DFT results

According to r2SCAN+rVV10, SrPtS [Pnma] has a net magnetic moment μ of 0.00 μB/atom.

At the r2SCAN meta-GGA level, B2 YZn [Pm-3m] shows a volumetric mass density of 5.65 g cm⁻³, an energy of cohesion of 3.18 eV atom⁻¹ and a DOS at the Fermi level of 0.95 per eV per atom.

According to DFT (PBEsol), RuZr3N4 [I4/mmm] has a second-order elastic constant C33 of 627.2 GPa, a second-order elastic constant C44 of 77.03 GPa, a VRH Poisson's ratio of 0.318, an aggregate compressional wave velocity V_P of 7.353 km s⁻¹, a S-wave velocity of the polycrystalline material of 3.799 km s⁻¹ and a Debye temperature from elastic wave velocities of 563.9 K.

According to DFT (PBEsol), MgZn2S2Se [P3m1] has a K_0 of 66 GPa.

According to r2SCAN+rVV10, KCu4Se3 [P4/mmm] has a width of the transparency window above the lowest plasmon of 0.35 eV, a spectral width of the hyperbolic region of 0.00 eV, a chroma of 4, a L* colour parameter of 53, an a* (+ red, − green) of -3 and a b* value of -2.

At the DFT (PBEsol) level, LuYSb2 [P4/mmm] shows a ρ(300 K) of 20.8 μΩ cm.

According to r2SCAN meta-GGA, rhombohedral NaN3 ([0001] axis strained uniaxially by +1%) has a mean strain normal to the load axis of -0.410 %.

At the r2SCAN meta-GGA level, SI2 [P4_2nm] shows a volumetric mass density of 4.05 g cm⁻³ and an energy of cohesion of 1.71 eV atom⁻¹.

According to r2SCAN meta-GGA, Ac3PdPt2Sn3 [P-62m] has a formation energy of -1.04 eV atom⁻¹.

At the HSE06 hybrid DFT level, the NaCl-type CaTe (110) surface (slab thickness = 6.7 Å) shows a theoretical band gap E_g of 1.68 eV. In experiments on bulk CaTe (Fm-3m), the optical gap is 4.1 eV.

At the MACE-MPA-0 (machine-learned potential) level, Nb2MnB2 [P4/mbm] shows a K_0 of 283 GPa.

According to r2SCAN meta-GGA, CsBaP [P4/nmm] has an average volume per atom of 43.1 A^3/atom.

According to r2SCAN meta-GGA, CaCeRhAs2 [P63mc] has a volumetric mass density of 6.31 g cm⁻³, a signed distance to the hull of all other phases (positive above) of 66 meV atom⁻¹, an energy of cohesion of 4.68 eV atom⁻¹ and a DOS at the Fermi level of 0.29 per eV per atom.

At the r2SCAN meta-GGA level, Cs2Sn2O3 [Pnma] shows an average volume per atom of 27.8 A^3/atom. Experimentally, Cs2Sn2O3 (Pnma) has a volume of 26.63 Å³/atom (diffraction).

According to r2SCAN meta-GGA, SmPd2P2 [I4/mmm] has a volumetric mass density of 8.40 g cm⁻³, a signed distance to the hull of all other phases (positive above) of 28 meV atom⁻¹ and a DOS at the Fermi level of 0.25 per eV per atom.

According to r2SCAN meta-GGA, fluorite-type LaH2 (remark: doubtful) has a lowest zone-center optical phonon frequency (negative if imaginary) of 807.5 cm^-1.

At the DFT (PBE) level, BeZnO2 [I-42d] shows a theoretical min. direct gap of 2.691 eV.

At the DFT (PBEsol) level, MoRuRhAl [P4mm] shows a D(E) averaged from about 0.2 eV below to about 0.2 eV above E_F of 0.636 states/eV per atom, a mean carrier speed at the Fermi energy of 5.001 10⁵ m/s, a Hill-averaged shear modulus G_H of 127.3 GPa, a Hill-averaged Young's modulus of 327.3 GPa, a second-order elastic constant C11 of 453.1 GPa and a second-order elastic constant C12 of 105.5 GPa.

According to r2SCAN+rVV10, CdAs2O6 [C2/m] has a shear elastic modulus of 29.3 GPa and a modulus of elasticity of 75.8 GPa.

At the PET-OMat-S (machine-learned potential) level, rock-salt NbC [Fm-3m] (+1.6% biaxial strain in the (111) plane, other dimensions held) shows a lowest zone-center optical phonon frequency (negative if imaginary) of 450.9 cm^-1.

According to WC, AuAg2In [Fm-3m] (at 6 gigapascals) has a theoretical band gap E_g of 0.00 eV.

At the r2SCAN+rVV10 level, CsCaBi [Cmcm] shows a volumetric mass density of 4.89 g cm⁻³, a signed distance to the hull of all other phases (positive above) of 49 meV atom⁻¹ and an energy of cohesion of 2.72 eV atom⁻¹.

According to DFT (PBEsol), wurtzite InN [P63mc] (at 1.5 GPa) has a second-order elastic constant C44 of 47.64 GPa, a VRH Poisson's ratio of 0.333, an aggregate compressional wave velocity V_P of 5.526 km s⁻¹, a S-wave velocity of the polycrystalline material of 2.762 km s⁻¹ and a Debye temperature from elastic wave velocities of 372.2 K. Experimentally, InN (P63mc) has a C44 of 55 GPa (film, grazing-incidence inelastic x-ray scattering). Experimentally, InN (wurtzite, P63mc) at ambient pressure has a Debye temperature of 660 K (calorimetric, calorimetry).

According to r2SCAN meta-GGA, SrIrAs [P2_13] has a net magnetic moment μ of 0.00 μB/atom.